Crystal	Space group	Case	experiment	Functional	Remark	Result
Ba2AlRuO6	R-3m	-	-	r2SCAN	-	energy above the hull (EAH) 0.0 meV/atom; cohesion energy 5.66 eV atom⁻¹; mass density 6.35 g cm⁻³
fluorite NpO2	-	-	-	r2SCAN	-	net magnetic moment μ 1.0 μ_B/atom
orthorhombic LiMgVO4	#63	conduction-band electrons	-	r²SCAN + spin-orbit coupling	The electrons are so heavy that they may hop rather than move in bands, which the calculation assumes	peak thermoelectric power factor per relaxation time at 300 K 9.1 ×10¹⁰ W/(m K² s); peak thermoelectric power factor per relaxation time at 600 K 17 ×10¹⁰ W/(m K² s); peak thermoelectric power factor per relaxation time at 900 K 17 ×10¹⁰ W/(m K² s)
chalcopyrite AgGaS2	#122	+1% uniaxial strain parallel to [100]	unstrained AgGaS2 (I-42d): volume = 21.30 Å³/atom (diffraction)	WC	-	average volume per atom 21 Å³/atom